rhombohedral Zr-Ag-Zn compound Zr2AgZn16 [R3m] was studied in r²SCAN, where its energy above hull equals 4 meV/atom, its cohesive energy equals 2.18 eV/atom, its states at Fermi level equals 0.22 per eV per atom, its unenhanced Sommerfeld coefficient equals 9.7 mJ/(mol K²) and its density equals 7.87 g/cm³.

hexagonal Cs5PtAs2 (cesium platinum arsenide) [P63/mmc] was studied in r²SCAN+rVV10, where its energy above hull equals 0.0 meV/atom, its cohesive energy equals 2.52 eV/atom, its states at Fermi level equals 0.58 per eV per atom, its unenhanced Sommerfeld coefficient equals 10.96 mJ/(mol K²), its density equals 5.18 g/cm³ and its formation energy with spin-orbit coupling equals -0.502 eV/atom.

Within r²SCAN+DMFT at 600 K with a fixed double counting, orthorhombic nickel disulphide (NiS2) [Pnnm] (double counting: fixed, bands: r2scan, kelvin: 600) is found to have a magnetic ions' share of the states at the poorer edge of the gap by DMFT, taken as 0 if there is no gap or a wide band sets it of 0.00 % and an electronic heat capacity coefficient by DMFT of 11.1 mJ/(mol K²).

In experiments on LaRu2P2 (I4/mmm), the Sommerfeld coefficient is 11.5 mJ/(mol K²) (by heat capacity, on single crystals). Within PBEsol+DMFT, orthorhombic LaRu2P2 (lanthanum ruthenium phosphide) [Fmmm] is found to have an electronic heat capacity coefficient γ of 5.410 mJ/(mol K²).

Within r²SCAN, tetragonal Fe-Cu-Al compound FeCuAl2 [P4/mmm] is found to have an energy above hull of 0.0 meV/atom, a cohesive energy of 4.19 eV/atom, a states at Fermi level of 0.27 per eV per atom, an unenhanced Sommerfeld coefficient of 2.52 mJ/(mol K²) and a density of 5.81 g/cm³.

orthorhombic ScRh2Sb2 (scandium rhodium antimonide) [Pmmn] was studied in r²SCAN, where its energy above hull equals 96 meV/atom, its cohesive energy equals 4.74 eV/atom, its states at Fermi level equals 0.50 per eV per atom, its unenhanced Sommerfeld coefficient equals 5.85 mJ/(mol K²), its density equals 8.38 g/cm³ and its formation energy with spin-orbit coupling equals -0.737 eV/atom.

trigonal Ni-Au-Ag-Sn compound NiAuAgSn2 [P3m1] was studied in PBEsol+DMFT, where its electronic heat capacity coefficient γ equals 3.840 mJ/(mol K²).

tetragonal LaOsSi3 (lanthanum osmium silicide) [I4mm] was studied in r²SCAN, where its energy above hull equals 3 meV/atom, its cohesive energy equals 5.88 eV/atom, its states at Fermi level equals 0.37 per eV per atom, its unenhanced Sommerfeld coefficient equals 4.35 mJ/(mol K²), its density equals 7.48 g/cm³ and its formation energy with spin-orbit coupling equals -0.662 eV/atom.

orthorhombic ZrFeGe3 (zirconium iron germanide) [Pbcm] was studied in r²SCAN, where its energy above hull equals 69 meV/atom, its cohesive energy equals 4.73 eV/atom, its states at Fermi level equals 0.26 per eV per atom, its unenhanced Sommerfeld coefficient equals 3.05 mJ/(mol K²) and its density equals 7.28 g/cm³.

NiTeO3 [Pnma] was studied in harmonic phonons (r²SCAN+U, with PBEsol+U's Born charges), where its ratio of the lowest phonon gap's upper edge to its lower (1 if there is no gap) by r2SCAN+U equals 1.12, its zero-point energy by r2SCAN+U equals 60.7 meV per atom, its vibrational entropy at 298 K by r2SCAN+U equals 104.0 J/(mol K) and its harmonic heat capacity at 298 K by r2SCAN+U equals 99.0 J/(mol K).

orthorhombic YZnTe2 (yttrium zinc telluride) [Amm2] was studied in r²SCAN+rVV10, where its energy above hull equals 109 meV/atom, its cohesive energy equals 3.84 eV/atom, its states at Fermi level equals 0.20 per eV per atom, its unenhanced Sommerfeld coefficient equals 1.84 mJ/(mol K²), its density equals 6.53 g/cm³ and its formation energy with spin-orbit coupling equals -1.073 eV/atom.

Tb5Pd2In4 [Pbam] was studied in r²SCAN, where its energy above hull equals 0.0 meV/atom, its states at Fermi level equals 0.57 per eV per atom, its unenhanced Sommerfeld coefficient equals 14.7 mJ/(mol K²), its density equals 9.08 g/cm³ and its net moment without 4f moments equals 0.26 μB per formula unit.

Hg2As3Br [C2/c] was studied in r²SCAN+rVV10, where its isochoric heat capacity (50 K) equals 74.4 J/(mol K), its isochoric heat capacity (100 K) equals 111.6 J/(mol K), its isochoric heat capacity (200 K) equals 136.8 J/(mol K), its isochoric heat capacity (298 K) equals 143.4 J/(mol K), its isochoric heat capacity (600 K) equals 148.2 J/(mol K) and its isochoric heat capacity (1000 K) equals 148.8 J/(mol K).

monoclinic LiMnF4 (lithium manganese fluoride) [P21/c] was studied in r²SCAN+U, where its vibrational entropy (50 K) equals 6.6 J/(mol K), its vibrational entropy (100 K) equals 30.6 J/(mol K), its vibrational entropy (200 K) equals 85.2 J/(mol K), its vibrational entropy (298 K) equals 130.2 J/(mol K), its vibrational entropy (600 K) equals 224.4 J/(mol K) and its vibrational entropy (1000 K) equals 298.2 J/(mol K).

Er6Cu16Al7 [Fm-3m] was studied in r²SCAN, where its energy above hull equals 0.0 meV/atom, its states at Fermi level equals 0.45 per eV per atom, its unenhanced Sommerfeld coefficient equals 31.0 mJ/(mol K²) and its density equals 8.14 g/cm³.

Within PBEsol+DMFT, cubic Ba1 Ca1 Ni1 O6 Sb1 [F-43m] is found to have an electronic heat capacity coefficient γ of 10.00 mJ/(mol K²).

rhombohedral Ag4Sn2Te5 (silver tin telluride) [R-3m] was studied in r²SCAN+rVV10, where its energy above hull equals 87 meV/atom, its cohesive energy equals 3.01 eV/atom, its states at Fermi level equals 0.47 per eV per atom, its unenhanced Sommerfeld coefficient equals 12.2 mJ/(mol K²), its density equals 6.78 g/cm³ and its formation energy with spin-orbit coupling equals -0.081 eV/atom.

InSbTe glass (atomic ratio In:Sb:Te = 11:12:77) was studied in r²SCAN+rVV10 (remark: a learned potential made the glass), where its vibrational entropy at 300 K equals 6.11 k_B per atom and its zero-point energy equals 16.6 meV/atom.

orthorhombic Ir2B (iridium boride) [Fdd2] was studied in r²SCAN, where its energy above hull equals 86 meV/atom, its cohesive energy equals 6.93 eV/atom, its states at Fermi level equals 0.84 per eV per atom, its unenhanced Sommerfeld coefficient equals 5.97 mJ/(mol K²), its density equals 17.94 g/cm³ and its formation energy with spin-orbit coupling equals -0.101 eV/atom.

rhombohedral Ba4CoRe2O12 (barium cobalt rhenium oxide) [R-3m] was studied in r²SCAN+U, where its vibrational entropy (50 K) equals 42 J/(mol K), its vibrational entropy (100 K) equals 139 J/(mol K), its vibrational entropy (200 K) equals 315 J/(mol K), its vibrational entropy (298 K) equals 454 J/(mol K), its vibrational entropy (600 K) equals 745 J/(mol K) and its vibrational entropy (1000 K) equals 977 J/(mol K).

La2Pt6CuB [R-3m] was studied in r²SCAN, where its energy above hull equals 34 meV/atom, its cohesive energy equals 6.09 eV/atom, its states at Fermi level equals 0.32 per eV per atom, its unenhanced Sommerfeld coefficient equals 7.6 mJ/(mol K²), its density equals 13.83 g/cm³ and its formation energy with spin-orbit coupling equals -0.849 eV/atom.

cubic ordered W0.75Mo0.25 [Pm-3n] was studied in r²SCAN, where its lowest optical phonon at the zone centre (negative if imaginary) equals 98.18 cm⁻¹, its mean linear thermal expansion coefficient at 300 K equals 4.330 10⁻⁶/K, its mean Grüneisen parameter at 300 K equals 1.619, its heat capacity at constant pressure at 300 K equals 23.98 J/(mol K) and its entropy at 298.15 K equals 32.65 J/(mol K).

tetragonal La-Rh-Ga compound LaRhGa3 [I4mm] was studied in r²SCAN, where its energy above hull equals 52 meV/atom, its cohesive energy equals 4.35 eV/atom, its states at Fermi level equals 0.57 per eV per atom, its unenhanced Sommerfeld coefficient equals 6.65 mJ/(mol K²) and its density equals 7.57 g/cm³.

Within r²SCAN, D019 MoCo3 is found to have a vibrational entropy (50 K) of 4.0 J/(mol K), a vibrational entropy (100 K) of 24.8 J/(mol K), a vibrational entropy (200 K) of 71.6 J/(mol K), a vibrational entropy (298 K) of 106.8 J/(mol K), a vibrational entropy (600 K) of 173.2 J/(mol K) and a vibrational entropy (1000 K) of 223.2 J/(mol K).